Computed values

La2O3 (R-3m) | DFT-r2SCAN | net spin moment: 0.00 μB/atom
V2Ni5Pd (I4/mmm) | DFT (LDA) | net spin moment: 0.28 μB/atom
β-oxygen (O), -1% biaxial strain in the (0001) plane | rVV10 | net spin moment: 1.00 μB/atom
FeNi15Sb4 (P4/mmm) | DFT-r2SCAN | net spin moment: 0.32 μB/atom
Fe2Cr3O12 (P2_1/c) | r2SCAN+U | net spin moment: 0.00 μB/atom
Ra2Sb (I4/mmm) | r2SCAN+rVV10 | net spin moment: 0.00 μB/atom
Hf2VS6 (R-3), at 2 GPa | AM05+SOC | net spin moment: 0.11 μB/atom
CaHgO2 (R-3m) | HSEsol | net spin moment: 0.00 μB/atom
NbCoNiSi2 (F222) | DFT-HSE06 | net spin moment: 0.40 μB/atom
Sr2CoFeO6 (I4/mmm) | r2SCAN+U | net spin moment: 0.70 μB/atom [experiment: SrFe0.5Co0.5O3 (alloy, Pm-3m): saturation moment per atom = 0.604 μB]
BaCo2Sb2O8 (R-3) | r2SCAN+U | net spin moment: 0.00 μB/atom
BaMg2Sb2 (P-3m1) | DFT-HSE06 | net spin moment: 0.00 μB/atom